Simulation summary

| Formula | Space group | Case | Method | Remark | Result | experimental value |
|---|---|---|---|---|---|---|
| K2Ga2S3Te | P3m1, trigonal | at 1 GPa | HISS+SOC | - | computed band gap E_g 0.00 eV | - |
| TaMoC | C2/m, monoclinic | - | r²SCAN | - | computed band gap including spin-orbit coupling 0.00 eV | - |
| SnSi3O8 | C2 | neutral Si vacancy (site 1 of 2), 24-atom cell | HSE06@PBE | - | computed E_LUMO − E_HOMO 2.160 eV; net μ_spin per cell 4 μ_B; highest spin magnetic moment among all atomic sites 0.559 μ_B | - |
| Li2MnSiO4 | Pnma, orthorhombic | - | r2SCAN+U | - | energy offset ΔE to the next same-spin valence band 0.00 eV | - |
| GaTaO4 | Cmmm | electrons | r2SCAN + spin-orbit coupling | - | 600 K Seebeck coefficient when doped to 1e+18 carriers per cubic centimeter -559 uV/K; 600 K Seebeck coefficient when doped to 1e+19 carriers per cubic centimeter -362 uV/K; 600 K Seebeck coefficient when doped to 1e+20 carriers per cubic centimeter -181 uV/K; 600 K Seebeck coefficient when doped to 1e+21 carriers per cubic centimeter -75 uV/K | - |
| NiAlIO6 | P42nm, tetragonal | - | r²SCAN | - | cell volume per atom 10.0 Å³ per atom | - |
| KSmIn2Br6 | R3, rhombohedral | - | r2SCAN+rVV10 | 4f levels left out | E_hull 69 meV/atom; mass per unit volume 4.09 g/cm3 | - |
| La5Ir2Zn5 | C2/m | - | r²SCAN | - | compression modulus 56 GPa | - |
| NiRh2Sb3 | P21/m, monoclinic | spin-restricted | r2SCAN+rVV10 | - | ΔE_f -0.43 eV per atom | - |
| Pa3PuO8 | Pm-3m, cubic | - | r²SCAN | - | cell volume per atom 13.5 Å³ per atom | - |
| Mn4SiP | Pnma | (114) surface, slab: large | RPBE | - | DFT-RPBE adsorption energy E_ads of H -0.84 eV; DFT-RPBE adsorption energy E_ads of N -1.39 eV; DFT-RPBE ΔΔE_ads(H − N) 0.548 eV | - |
| Sr2ZnP2 | Ibam, orthorhombic | - | r2SCAN+rVV10 | - | C11 90.5 GPa; C12 41.4 GPa; C13 36.4 GPa; C22 107 GPa; C23 25.8 GPa; C33 101 GPa | - |
| CoZn5 | Cm, monoclinic | - | r²SCAN | - | ΔE_f 0.00 eV per atom | - |
| Ca2Au12Zn5 | R-3m, rhombohedral | - | r²SCAN | - | ρλ figure of merit along the worst transport axis 16.5 ×10⁻¹⁶ Ω m² | - |
| Pnma YF3(010) on Imma BaPbO3(100) | - | - | r2SCAN+rVV10 | - | separation work 0.88 J/m2; minimum distance across the interface d_min 2.23 Å; interfacial dipole energy 0.96 eV | - |
| BaBi2O5 | Cmcm, orthorhombic | (100) slab, BaBi2O5 termination above BaBi2O5 | r²SCAN | - | surface energy 0.64 J/m2 | - |
| rock-salt CaO | Fm-3m | -2% biaxial strain in the (111) plane | r²SCAN | - | lattice parameter a 4.764 Å; mass per unit volume 3.446 g/cm3; mean NN distance 2.382 Å; minimum first-shell coordination distance d_min of Ca 2.382 Å; longest Ca bond length in the first coordination shell 2.382 Å; lattice strain perpendicular to the (111) planes 1.170 % | unstrained CaO (cubic, Fm-3m): a = 4.81 Å (powder, 298 K, X-ray diffraction), density = 3300 kg/m³ (293 K) |
| rock-salt EuS | - | - | r2SCAN0 | without LO-TO splitting | highest-frequency Γ mode without LO–TO splitting 175 1/cm | zone-centre TO phonon = 186.5 cm⁻¹ (cubic, 2 K, IR measurement) |
| Cd(H2PO3)2·H2O | P-1, triclinic | - | r2SCAN and r2SCAN+rVV10 | - | highest polar LO phonon frequency 3630 1/cm | - |
| Pnma PrScO3(001) on Fm-3m PbS(110) | - | - | r2SCAN+rVV10 | - | separation work 1.12 J/m2; minimum distance across the interface d_min 2.29 Å; interfacial dipole energy -0.24 eV | - |
| EuB6 | Pm-3m, cubic | - | B3LYP | - | lattice parameter a 4.186 Å | a = 4.185 Å (single crystal) |
| C14H20O8 | C2 | - | r2SCAN+rVV10 | - | cell volume per atom 8.4 Å³ per atom | volume = 8.98 Å³/atom (298 K, diffraction) |
| Pt2Bi | C2/m | - | r²SCAN | - | cell volume per atom 21.0 Å³ per atom | - |
| RuAl12 | Im-3, cubic | C_i^0, 26-atom simulation cell, Al-rich chemical potentials | r²SCAN | - | E_form 1.72 eV | - |